crystal & symmetry & system & theory & remark & result & experimental value \\
\hline
RuRh4Ga5 & P4/mmm & - & DFT-r2SCAN & - & bulk resistivity times mean free path along the axis where the product is largest 23.9 ×10⁻¹⁶ Ω m² & - \\
MnScAlS$_4$ & Imma, No. 74 & - & DFT-r2SCAN & - & one-dimensional r.m.s. amplitude of vibration of manganese atoms at 0 K 0.053 Å; one-dimensional r.m.s. amplitude of vibration of scandium atoms at 0 K 0.048 Å; one-dimensional r.m.s. amplitude of vibration of aluminum atoms at 0 K 0.051 Å; one-dimensional r.m.s. amplitude of vibration of sulfur atoms at 0 K 0.051 Å & - \\
trippkeite CuAs$_2$O$_4$ & - & - & DFT-PBE & - & site-resolved spin magnetic moment of Cu 0.61 μB & - \\
Ti$_2$VO$_5$ & C2/c, No. 15 & start: r²SCAN & spin-polarised G₀W₀@r²SCAN (with PBEsol+U's spin-orbit coupling added) & - & conduction band edge spin splitting (r2SCAN+G0W0 with SOC) 0.00 eV; r2SCAN+G0W0+SOC separation between the conduction band edge and the lowest unoccupied d state 0.00 eV & - \\
La5BiSe4 & Immm & - & r²SCAN+rVV10 & - & theoretical E$_g$^SOC 0.00 eV & - \\
FeH3C4PO4 & Cc & - & r²SCAN+rVV10 & - & per-atom electron population of the occupied P(3p) states 3.2; band center ε_3p − E$_{VBM}$ of occupied P states -4.54 eV; per-atom electron population of the occupied O(2p) states 4.4; band center ε_2p − E$_{VBM}$ of occupied O states -6.11 eV & - \\
AsS$_2$ & P2$_1$, No. 4 & As vacancy, 2a site, fractional coordinates 0.27, 0.28, 0.94, growth limit where the defect forms most readily & r²SCAN+rVV10 with HSE06 band edges & From another starting structure this defect rearranged the whole cell, so a lower form exists, its energies are upper limits, and its levels may be wrong & defect formation energy ΔH$_D$,q (q = +1, E$_F$ = E$_V$) 0.11 eV; defect formation energy ΔH$_D$,q (q = 0, E$_F$ = E$_V$) 1.35 eV; defect formation energy ΔH$_D$,q (q = -1, E$_F$ = E$_V$) 2.28 eV & - \\
Fe(SeO3)F & P21/c & - & r²SCAN+U & - & atomic volume 12.9 Å^3/atom & volume = 12.81 Å³/atom (293 K, diffraction) \\
Ti$_3$WN$_4$ & Pm$\bar{3}$m, No. 221 & - & DFT-r2SCAN & - & DOS at E$_F$ with SOC 0.49 per eV per atom; cohesive energy with SOC 6.52 eV per atom & - \\
AgCuP2S6 & C2/c & - & DFT-r2SCAN & - & main component V$_{zz}$ of the EFG tensor at Ag -7.46 ×10²¹ V/m²; η$_Q$(Ag) 0.37; main component V$_{zz}$ of the EFG tensor at Cu -2.47 ×10²¹ V/m²; η$_Q$(Cu) 0.13; magnitude of C$_Q$(Cu) 13.1 MHz; highest pure quadrupole resonance frequency of copper 6.58 MHz & - \\
KHoS2 & R-3m & - & GW (G₀W₀@r²SCAN) & 4f levels left out & theoretical E$_g$^dir 4.87 eV; quasiparticle renormalization factor Z at the VBM 0.78; quasiparticle residue at the bottom of the conduction band 0.81 & - \\
Li$_2$CrCl$_4$ & C2/m, No. 12 & - & r²SCAN+U & - & per-atom electron population of the occupied Cr(3d) states 4.6; band center ε_3d − E$_{VBM}$ of occupied Cr states -2.01 eV; per-atom electron population of the occupied Cl(3p) states 5.6; band center ε_3p − E$_{VBM}$ of occupied Cl states -3.99 eV & - \\
SrIr$_6$Si$_4$ & P$\bar{6}$m2, No. 187 & - & DFT-r2SCAN & - & reflectivity for light of wavelength 450 nm 47 %; reflectivity for light of wavelength 550 nm 49 %; reflectivity for light of wavelength 633 nm 51 %; reflectivity for light of wavelength 650 nm 49 % & - \\
SrCaF$_4$ & R$\bar{3}$m, No. 166 & - & PET-MAD-S 1.6 (machine-learned potential) & - & ΔE$_f$ -4.26 eV per atom & - \\
YAgSeTe & R$\bar{3}$m, No. 166 & - & DFT (LDA) & doubtful: it includes the strain energy of another functional's geometry & ΔE$_f$ -1.02 eV per atom & - \\
LuCuW$_2$O$_8$ & P2/c, No. 13 & - & DFT-r2SCAN & - & electron Fröhlich coupling constant 3.39; binding energy of the electron polaron 169 meV; polaronic electron mass 7.9 m_e; dimensionless Fröhlich hole–phonon coupling constant 3.10; E$_b$ (hole polaron) 153 meV; m$_{pol}$ (holes) 5.3 m_e & - \\
Ca$_2$Pt & P$\bar{6}$2m, No. 189 & - & DFT-r2SCAN & - & imaginary part of the interband dielectric function at 0.5 eV 41; imaginary part of the interband dielectric function at 0.75 eV 37; imaginary part of the interband dielectric function at 1 eV 39; imaginary part of the interband dielectric function at 1.25 eV 33; imaginary part of the interband dielectric function at 1.5 eV 24; imaginary part of the interband dielectric function at 2 eV 12 & - \\
NbVInC & P$\bar{3}$m1, No. 164 & - & optB88-vdW & - & electronic density of states near the Fermi level (within about 0.4 eV) 0.602 states/eV per atom & - \\
Ni$_2$SiO$_4$ spinel & - & - & GW (G₀W₀@r²SCAN) & - & theoretical bandgap energy 5.24 eV & - \\
In4Sn3 & R-3m & - & DFT-r2SCAN & - & unscreened Drude plasma frequency ħω_p 7.29 eV; minimum Drude plasma frequency over polarization directions 7.03 eV; lowest plasmon energy 12.03 eV; quasi-static Q$_{LSPR}$ (−ε$_1$/ε$_2$) at 633 nm 1.9; opaque-surface solar absorptance α$_{sol}$ 14 %; light transmittance τ$_v$ of a 10 nm layer 16 % & - \\
ScHBr2 & R3m & - & r²SCAN+rVV10 & - & ΔE$_f$ -1.53 eV per atom & - \\
KSmTe$_2$ & R$\bar{3}$m, No. 166 & - & r²SCAN+rVV10 & - & per-atom electron population of the occupied K(3p) states 6.0; band center ε_3p − E$_{VBM}$ of occupied K states -13.70 eV; per-atom electron population of the occupied Sm(5d) states 1.9; per-atom electron population of the occupied Te(5s) states 1.7; band center ε_5s − E$_{VBM}$ of occupied Te states -10.05 eV; per-atom electron population of the occupied Te(5p) states 4.8 & - \\
MgSiB$_4$ & Cmmm, No. 65 & - & DFT-HSE06 & doubtful: it includes the strain energy of another functional's geometry & energy difference ΔE with respect to the P6/mmm ordered configuration -10.06 meV atom⁻¹ & - \\
Cr$_5$Te$_6$ & P$\bar{3}$1c, No. 163 & - & DFT-r2SCAN & - & DOS at E$_F$ with SOC 0.39 per eV per atom & - \\